Computed values

NiSn2 in P-3m1 was studied in DFT (PBEsol), where its calculated density equals 8.267 g/cm3, its mean nearest-neighbour distance equals 2.575 angstrom, its cell parameter a equals 3.432 angstrom, its unit-cell edge length c equals 5.832 angstrom and its mean distance between the tin site and the 3 closest atoms equals 2.575 angstrom.
Janus SnSSe in P3m1 was studied in PBE+D3(BJ), where its calculated VBM–CBM gap equals 0.76 eV. Experimentally, SnSSe (alloy, P-3m1) has a band gap of 1.59 eV (nanostructure, diffuse reflectance).
CsTlPo2 in I4/mcm, No. 140 was studied in r2SCAN+rVV10, where its shear modulus equals 8.3 GPa and its tensile modulus equals 21.4 GPa.
Within r2SCAN meta-GGA, CaMo6Se2S6 in R-3, No. 148 is found to have a calculated density of 5.53 g/cm3, an E_hull (compound itself excluded from the hull) of 33 meV per atom, a cohesive energy (E_coh) of 4.85 eV/atom and a DOS at the Fermi level of 0.46 per eV per atom.
Within DFT-LDA, a nanosheet of tantalum(IV) selenide (remark: doubtful: it includes the strain energy of another functional's geometry) is found to have an E_form of -0.76 eV/atom.
CSi2 in C2/m, No. 12 was studied in DFT-LDA, where its average DOS within approximately ±0.2 eV of the Fermi level equals 0.194 states/eV per atom.
RbLu(SO4)2 in P-3m1, No. 164 was studied in HSE06 hybrid DFT, where its calculated VBM–CBM gap equals 7.38 eV.
sodium hexafluoronickelate(III) in P2_1/c, No. 14 was studied in r2SCAN+U (remark: the magnetic order is undecided), where its maximum on-site magnetic moment equals 0.91 μB, its magnetization equals 0.10 T and its lowest energy among non-FM spin configurations, referenced to FM equals 0.0 meV per magnetic atom.